| Compound | Space group | System | Theory | Remark | Highest optical phonon frequency at Γ [cm^-1] | expt. |
|---|---|---|---|---|---|---|
| Mo1 O3 | C2, #5 | - | r²SCAN+rVV10 | without LO-TO splitting | 1001 | Mo1 O3 (orthorhombic alpha, Pnma): highest zone-centre phonon = 996 cm⁻¹ (300 K, micro-Raman) |
| Ge1 Mg1 N2 | P3m1, #156 | - | PET-MAD-S 1.6 (machine-learned potential) | without LO-TO splitting | 850 | - |
| T2-MgAl2C2 | - | -1% uniaxial strain along [11-20] | PBEsol | without LO-TO splitting | 661 | - |
| Al4 As2 P1 Sb1 | Pm, #6 | +1.5% uniaxial strain along [001] | PET-MAD-S 1.6 (machine-learned potential) | without LO-TO splitting | 390 | - |
| wurtzite MgTe | - | - | PBEsol | without LO-TO splitting | 261 | - |
| BaS3 | P-421m | - | PBEsol | without LO-TO splitting | 456 | - |
| As1 Ga3 P2 | I-4m2, #119 | - | PET-OMAD-S (machine-learned potential) | without LO-TO splitting | 354 | - |
| Ag1 As1 Cl6 Na2 | R3, #146 | - | r²SCAN+rVV10 | without LO-TO splitting | 266 | - |